Simulation summary

[DFT-r2SCAN] BeAl2SiN4 [I-42m]: strongest infrared line = 727 cm-1, strongest infrared line's intensity = 3237 km/mol, total infrared intensity = 8733 km/mol, highest polar longitudinal frequency = 1013 cm-1
[r²SCAN+rVV10] Pbcn W2C(010) on Pna21 BeSiN2(010): shortest distance across = 1.86 Å, interface dipole = 0.57 eV
[DFT-r2SCAN] V2S3 [P21/m]: mean field temperature = 589 K, Curie Weiss temperature = 299 K, magnon bandwidth = 321 meV, fastest magnon speed = 19 km/s
[DFT-r2SCAN] BaGe4N7Y [P6_3mc]: electrons per atom (filled shells, Ba 5p) = 6.0, band centre from the valence band top (filled shells, Ba 5p) = -11.62 eV, electrons per atom (filled shells, Y 4d) = 1.3, band centre from the valence band top (filled shells, Y 4d) = -2.68 eV, electrons per atom (filled shells, Ge 4s) = 0.9, band centre from the valence band top (filled shells, Ge 4s) = -9.81 eV
[r²SCAN+U] tetragonal spinel cadmium manganite: mean Bader basin volume (Cd) = 16.4 Å³, mean Bader basin volume (Mn) = 8.3 Å³, mean Bader basin volume (O) = 12.8 Å³
[SevenNet-l3i5 (machine-learned potential)] Ti6Al2C [Fm-3m]: shear modulus (Hill average) = 31.23 GPa, Young's modulus (Hill average) = 86.19 GPa, elastic constant C11 = 145.2 GPa, elastic constant C12 = 106.7 GPa, elastic constant C44 = 43.21 GPa, highest zone-centre vibration of the computed cell = 548.8 cm⁻¹
[HSE06 + SOC] N3PZn2 [Cmc2_1], free holes: highest power factor over relaxation time (300 K) = 23 ×10¹⁰ W/(m K² s), highest power factor over relaxation time (600 K) = 62 ×10¹⁰ W/(m K² s), highest power factor over relaxation time (900 K) = 89 ×10¹⁰ W/(m K² s)
[DFT-HSE06] BiInSn2Te4 [I-4m2]: theoretical band gap = 0.00 eV
[r²SCAN+rVV10] C12H11ClN4O [P-1]: electrons per atom (filled shells, N 2p) = 3.8, band centre from the valence band top (filled shells, N 2p) = -4.47 eV, electrons per atom (filled shells, Cl 3p) = 5.1, band centre from the valence band top (filled shells, Cl 3p) = -3.43 eV
[DFT-r2SCAN] ZrO2 [Pca21], (110) surface, ending in 2 O over O: outer atoms move out from slab middle (O) = -0.04 Å
[DFT-HSE06] IOPa [R-3m]: sizes of the largest moments within atomic spheres (Pa) = 0.82 μB
[PET-OMAD-S (machine-learned potential)] AlInTe2 [R3m]: elastic Debye temperature = 208.1 K
[DFT-r2SCAN] Al5BaPd3 [Cmcm]: field gradient Vzz (Ba) = 1.43 ×10²¹ V/m², field gradient's asymmetry (Ba) = 0.57, quadrupole coupling size (Ba) = 8.17 MHz, highest NQR line (Ba) = 4.30 MHz
[DFT-r2SCAN] Rb2CuCr4O14·2H2O [P-1]: shear modulus = 8.8 GPa, Young's modulus = 22.9 GPa, Poisson ratio = 0.29, density = 3.07 g/cm³, hydrostatic bulk modulus = 15.9 GPa, universal anisotropy index = 2.2
[r²SCAN+rVV10] cubic silver molybdate (111)/monoclinic xenon tetrafluoride (100) junction: work of separation = 0.64 J/m², shortest distance across = 1.95 Å, interface dipole = -1.11 eV
[r²SCAN+rVV10 with HSE06 band edges] interface between aluminum(111) and rock salt-type lithium fluoride (001): electron barrier = 5.05 eV
[DFT-r2SCAN] AuCCrSc2 [P4/mmm]: plasma frequency = 3.65 eV, rms Fermi velocity = 4.66 ×10⁵ m/s, resistivity times mean free path = 19.0 ×10⁻¹⁶ Ω m², lowest plasma frequency = 3.18 eV, highest plasma frequency = 4.46 eV, resistivity times mean free path along best axis = 12.2 ×10⁻¹⁶ Ω m²
[r²SCAN with HSE06 band edges] columbite-type magnesium metavanadate [Pbcn], Al_{Mg} (remark: further charges may be stable): zero phonon line (hole capture at charge 0) = 2.88 eV, relaxation energy (hole capture at charge 0) = 0.66 eV, mean phonon energy (hole capture at charge 0) = 79 meV, lower bound on the Huang Rhys factor (hole capture at charge 0) = 8.3, classical barrier to nonradiative capture (hole capture at charge 0) = 1.88 eV, emission peak if radiative (hole capture at charge 0) = 2.23 eV
[DFT-r2SCAN] Mg8PtZn2 [C2/m]: theoretical band gap with spin-orbit coupling = 0.00 eV
[DFT-r2SCAN] silver aluminium sulfide (AgAlS2) [P6_3/mmc]: volume = 19.7 Å³ per atom; vs measured: AgAlS2 (P3m1): volume = 18.14 Å³/atom (diffraction)
[DD-RSH-CAM] Ga2Al2As2O9 [Pbam], Se on As's site: transition level above valence band (+1/-1) = 3.99 eV, transition level below conduction band (+1/-1) = 2.33 eV, transition level above valence band (-1/-3) = 4.63 eV, transition level below conduction band (-1/-3) = 1.69 eV
[r²SCAN+U] Co2NbO24P6Ti3 [R3]: log moment slope with log volume = -0.01, hydrostatic bulk modulus = 129 GPa
[DFT-r2SCAN] C2Cs2Pd [P-3m1], at 300 K: frequency below which heat is carried in 100 nm grains (50%) = 99 cm-1, frequency below which heat is carried in 100 nm grains (90%) = 241 cm-1
[r²SCAN+rVV10 with HSE06 band edges] Hf2S6Te [C2/m], Nb_{Hf} (remark: further charges may be stable): zero phonon line (hole capture at charge 0) = 1.05 eV, relaxation energy (hole capture at charge 0) = 0.33 eV, mean phonon energy (hole capture at charge 0) = 32 meV, lower bound on the Huang Rhys factor (hole capture at charge 0) = 10.3, classical barrier to nonradiative capture (hole capture at charge 0) = 0.39 eV, emission peak if radiative (hole capture at charge 0) = 0.72 eV